Simulation summary

Crystal  Space group  Case  observed  Theory  Remark  Result
CuGeAs2  I-42d, no. 122  -  -  SevenNet-0 (machine-learned potential)  -  ΔEf 0.01 eV/atom
marcasite-type RuN2(001) surface  -  d_slab = 4.0 Å  -  r2SCAN+SOC  -  electronic density of states near the Fermi level (within about 0.2 eV) 0.480 states/eV per atom
MgScPd4Ga2  R-3m  -  -  HSE  doubtful: it includes the strain energy of another functional's geometry  ΔEf -0.95 eV/atom
TaNb3C4  Pm-3m, no. 221  -  -  r²SCAN  -  density 9.40 g cm⁻³; E_compound − E_competing phases 12 meV per atom; cohesive energy of the solid 7.87 eV/atom; D(EF) 0.34 per eV per atom
SrMnF6  P312  -  -  MACE-MPA-0 (machine-learned potential)  -  V/N 16.1 Å3/atom
Cd5Se3Te2(010) surface  R3m, no. 160  d_slab = 6.6 Å  CdSe0.6Te0.4 (hexagonal, P63mc): band gap = 1.55 eV (film, optical absorption)  r²SCAN  -  theoretical minimum direct energy gap 1.832 eV
R-3c Al2O3(0001) on Fd-3m Ge(111)  -  -  the interface of Ge with Al2O3: conduction band offset = 2.1 eV (Al2O3's edge is the higher, ALD film, internal photoemission)  r2SCAN+rVV10 with HSE06 band edges  -  VBM of Al2O3 relative to Ge -3.42 eV; CBM of Al2O3 relative to Ge 4.10 eV
GaO  Immm, no. 71  -  -  r²SCAN  -  V/N 13.4 Å3/atom
C20H12AgN3O3  P-1, no. 2  -  -  r2SCAN+rVV10  -  electron density-of-states effective mass 4.6 m_e; NC (300 K) 2.5e+20 per cm³; energy of the next conduction band above the lowest one 0.10 eV; effective hole mass 26 m_e; mh* (DOS) 11 m_e; VB effective density of states at 300 K 9.6e+20 per cm³
Fddd TiSi2(111)/I4/mmm Sr2TiO4(001)  -  -  -  r2SCAN+rVV10 with HSE06 band edges  this method failed a lab check: a barrier's change between two metals on one substrate  n-SBH 0.244 eV; p-SBH 3.29 eV
DyTiSbO6  P312, no. 149  -  -  HSE  4f levels left out  theoretical minimum direct energy gap 4.77 eV; theoretical band gap including spin-orbit coupling 4.63 eV
Ba2RhAu  Amm2, no. 38  -  -  r²SCAN  -  incompressibility 31 GPa